| compound | symmetry | functional | result | lab value |
|---|---|---|---|---|
| La3Ni2B2N3 | I4/mmm | r2SCAN meta-GGA | superconducting pairing gap 0.21 meV; relative spread of SC gap values 69 %; London magnetic penetration depth 57 nm; coherence length 360 nm; phonon-enhanced Sommerfeld coefficient 12 mJ/(K² mol of formula units); electronic density of states N(EF) for both spin directions 0.35 per eV per atom | Sommerfeld coefficient = 26 mJ/(mol K²) (roughly, with some nitrogen vacancies, from the low-temperature heat capacity, on a polycrystal) |
| Hf | P63/mmc | PBEsol+SOC | superconducting pairing gap 0.85 meV; relative spread of SC gap values 26 %; London magnetic penetration depth 61 nm; coherence length 48 nm; phonon-enhanced Sommerfeld coefficient 5.3 mJ/(K² mol of formula units); electronic density of states N(EF) for both spin directions 1.19 per eV per atom | Hf (hcp, P63/mmc): Sommerfeld coefficient = 2.2 mJ/(mol K²) |
| cubic zirconium nitride | - | r2SCAN meta-GGA | superconducting pairing gap 2.2 meV; relative spread of SC gap values 46 %; London magnetic penetration depth 30 nm; coherence length 56 nm; phonon-enhanced Sommerfeld coefficient 2.8 mJ/(K² mol of formula units); electronic density of states N(EF) for both spin directions 0.32 per eV per atom | Sommerfeld coefficient = 2.66 mJ/(mol K²) (B1, low-temperature specific heat) |
| ScPdGe | P-62m | r2SCAN meta-GGA | superconducting pairing gap 0.40 meV; relative spread of SC gap values 31 %; London magnetic penetration depth 67 nm; coherence length 120 nm; phonon-enhanced Sommerfeld coefficient 7.4 mJ/(K² mol of formula units); electronic density of states N(EF) for both spin directions 0.65 per eV per atom | Sommerfeld coefficient = 6.39 mJ/(mol K²) (from 1 to 5 K, from the heat capacity, on a polycrystal) |
| CaPd2P2 | I4/mmm | r2SCAN meta-GGA | superconducting pairing gap 0.12 meV; relative spread of SC gap values 86 %; London magnetic penetration depth 47 nm; coherence length 830 nm; phonon-enhanced Sommerfeld coefficient 6.0 mJ/(K² mol of formula units); electronic density of states N(EF) for both spin directions 0.35 per eV per atom | Sommerfeld coefficient = 6.2 mJ/(mol K²) (by low-temperature heat capacity, on a single crystal) |
| A15 Nb3Si | - | r2SCAN meta-GGA | superconducting pairing gap 4.9 meV; relative spread of SC gap values 45 %; London magnetic penetration depth 79 nm; coherence length 4.8 nm; phonon-enhanced Sommerfeld coefficient 29 mJ/(K² mol of formula units); electronic density of states N(EF) for both spin directions 1.16 per eV per atom | Sommerfeld coefficient = 24 mJ/(mol K²) (A15) |
| vanadium aluminum carbide MAX phase | - | r2SCAN meta-GGA | superconducting pairing gap 0.031 meV; London magnetic penetration depth 56 nm; coherence length 1700 nm; phonon-enhanced Sommerfeld coefficient 8.6 mJ/(K² mol of formula units); electronic density of states N(EF) for both spin directions 0.67 per eV per atom; unscreened plasma frequency 4.1 eV | Sommerfeld coefficient = 9.08 mJ/(mol K²) (MAX phase, low-temperature heat capacity) |